Task: estimate the DFT-r2SCAN result for Ir3RuTi4 (Fmmm).
Answer: formation energy relative to the convex hull 46 meV/atom, cohesive energy (E_coh) 6.68 eV per atom, electronic DOS g(EF) 0.85 per eV per atom, bare electronic specific heat coefficient γ 16.08 mJ/(mol K²), crystallographic density Dx 12.21 g/cc and ΔEf with SOC -0.879 eV per atom

Q: What does PBEsol+DMFT give for CuMgS2 (P3m1)?
A: The Sommerfeld parameter γ is 5.684 mJ/(mol K²).

Task: estimate the DFT-r2SCAN result for Fe2HfTa (Fm-3m).
Answer: formation energy relative to the convex hull 114 meV/atom, cohesive energy (E_coh) 5.99 eV per atom, electronic DOS g(EF) 0.58 per eV per atom, bare electronic specific heat coefficient γ 5.48 mJ/(mol K²), crystallographic density Dx 13.15 g/cc and ΔEf with SOC -0.097 eV per atom

Task: estimate the PBEsol+DMFT result for Hf2N4RuZr (P-6m2).
Answer: Sommerfeld parameter γ 13.864 mJ/(mol K²)

Q: What does DFT-r2SCAN give for CaGaIrO6 (P-31c)?
A: The heat capacity at constant volume (50 K) is 27.9 J/(mol K), the heat capacity at constant volume (100 K) is 72.0 J/(mol K), the heat capacity at constant volume (200 K) is 136.8 J/(mol K), the heat capacity at constant volume (298 K) is 171.9 J/(mol K), the heat capacity at constant volume (600 K) is 207.9 J/(mol K) and the heat capacity at constant volume (1000 K) is 218.7 J/(mol K).

Q: What does r2SCAN+rVV10 give for Bi5In5Sn2 (C2/m)?
A: The formation energy relative to the convex hull is 120 meV/atom, the cohesive energy (E_coh) is 2.65 eV per atom, the electronic DOS g(EF) is 0.52 per eV per atom, the bare electronic specific heat coefficient γ is 14.9 mJ/(mol K²), the crystallographic density Dx is 8.91 g/cc and the ΔEf with SOC is 0.084 eV per atom.

As measured, Ta3Sb (Pm-3n) has a Sommerfeld coefficient of 4.28 mJ/(mol K²) (in a somewhat non-stoichiometric sample, from the heat capacity, on a sintered polycrystal).
Task: estimate the Eliashberg theory (on r2SCAN's linear response, with PBEsol's spin-orbit correction) result for Ta3Sb (Pm-3n) (spin-orbit: if heavy).
Answer: isotropic Eliashberg Tc (r2SCAN, SOC-corrected where applicable) 0.0 K, anisotropic Eliashberg Tc (r2SCAN, with any spin-orbit correction) 0.0 K, electron-phonon mass enhancement parameter λ at the r2SCAN level, after any spin-orbit coupling correction 0.33, logarithmic average phonon frequency ω_log in r2SCAN, including any spin-orbit correction 14.5 meV, Sommerfeld constant from r2SCAN with any spin-orbit coupling correction included 3.13 mJ/(mol K²) and λ⟨ω²⟩ 87 meV²

Task: estimate the DFT-r2SCAN result for Fe5Ni4 (I4/mmm).
Answer: vibrational entropy at 50 K 12.6 J/(mol K), vibrational entropy at 100 K 63.9 J/(mol K), vibrational entropy at 200 K 171.9 J/(mol K), vibrational entropy at 298 K 250.2 J/(mol K), vibrational entropy at 600 K 400.5 J/(mol K) and vibrational entropy at 1000 K 513.9 J/(mol K)

Q: What does DFT-r2SCAN give for C2CuHf4 (Cmcm)?
A: The formation energy relative to the convex hull is 28 meV/atom, the cohesive energy (E_coh) is 7.06 eV per atom, the electronic DOS g(EF) is 0.40 per eV per atom, the bare electronic specific heat coefficient γ is 6.65 mJ/(mol K²), the crystallographic density Dx is 12.39 g/cc and the ΔEf with SOC is -0.695 eV per atom.

Q: What does DFT-r2SCAN give for Ca2Pd3GaGe4 (P-4m2)?
A: The formation energy relative to the convex hull is 44 meV/atom, the cohesive energy (E_coh) is 4.11 eV per atom, the electronic DOS g(EF) is 0.41 per eV per atom, the bare electronic specific heat coefficient γ is 9.7 mJ/(mol K²) and the crystallographic density Dx is 6.68 g/cc.

Q: What does r2SCAN+U give for HMnNiO3 (Cmc21)?
A: The heat capacity at constant volume (50 K) is 8.4 J/(mol K), the heat capacity at constant volume (100 K) is 33.0 J/(mol K), the heat capacity at constant volume (200 K) is 74.4 J/(mol K), the heat capacity at constant volume (298 K) is 97.8 J/(mol K), the heat capacity at constant volume (600 K) is 125.4 J/(mol K) and the heat capacity at constant volume (1000 K) is 136.8 J/(mol K).

Q: What does PBEsol+DMFT give for Ti6O (P-31m) (+1% uniaxial strain along [0001])?
A: The Sommerfeld parameter γ is 13.993 mJ/(mol K²).